With a learned potential, harmonic, on a structure that the potential relaxed and DFT didn't, we obtain for Zr2Zn (space group I4/mmm) a frequency of the softest zone-centre optic mode with a machine-learning interatomic potential (negative when imaginary) of 151 cm⁻¹, a highest zone-centre mode wavenumber from an ML force field neglecting LO/TO splitting of 199 cm⁻¹, a lowest phonon frequency at cell-doubling wavevectors from a machine-learning potential (negative if imaginary) of 34 cm⁻¹, a wavenumber of the largest imaginary mode from a machine-learned force field (written as negative, 0 if absent) of 0 cm⁻¹, a highest phonon wavenumber calculated with a machine-learning force field of 210 cm⁻¹ and a MLIP-predicted mean phonon wavenumber of 139 cm⁻¹. Calculations on Ra2AuSb (space group Fm-3m) with hybrid DFT (HSE06) yield a Heyd–Scuseria–Ernzerhof (HSE06) bulk modulus B of 30 GPa, an elastic shear modulus μ at the HSE06 level of 18 GPa and a HSE06 Young's modulus of 45 GPa. Calculations on Na4I3Br (space group Cmcm) with DFT (PBE) yield a mass density of 3.32 g/cm^3, a ΔE vs. competing phases of 18 meV per atom and an atomisation energy per atom of 2.54 eV per atom. With DFT (r2SCAN), we obtain for rock-salt TaC (space group Fm-3m) (+3.6% uniaxial strain along [001], other dimensions held) a DOS within ~0.2 eV of E_F of 0.314 states/eV per atom, an average Fermi velocity of 9.664 10⁵ m/s, an unscreened plasma energy averaged over polarisation directions of 8.210 eV, a Drude ħω_p (ab-plane component) of 8.305 eV, an unscreened plasma frequency along c of 8.015 eV and a product of resistivity and electron mean free path, averaged over directions of 7.201 10⁻¹⁶ Ω m². Measurements on unstrained TaC (Fm-3m) find a plasma energy of 7.9 eV (fit to optical phase data). With WC, we obtain for ZrWN (space group P3m1) (in the TiWN lattice) a calculated band gap of 0.00 eV. Calculations on ZrO(OH)2·6H2O (space group P2/m) with r2SCAN+rVV10 yield a volume per atom of 8.7 Å3/atom. Calculations on ReSi7 (space group P-43m) with DFT (r2SCAN) yield a volume per atom of 20.4 Å3/atom. Calculations on a (11-20)-oriented surface of LiCaGaAs2 (space group P3m1) (8.3 Å thick) with DFT (LDA) yield a surface IP of 4.30 eV. With GW (G0W0@r2SCAN), we obtain for Ba2LuNbO6 (space group Fm-3m) a calculated band gap of 4.87 eV. With r2SCAN+rVV10, we obtain for PtGeTe (space group Pca2_1) a net magnetic moment μ of 0.00 μB per atom. Calculations on PbSeO4 (space group I41/a) with DD-r2SCANH with spin-orbit coupling yield a bandgap difference (lowest direct − fundamental, DD-r2SCANH) of 0.18 eV. Calculations on Ru4CuAl5 (space group P-6m2) with MACE-MPA-0 (machine-learned potential) yield a lowest zone-center optical phonon frequency (negative if imaginary) of 53.93 cm⁻¹.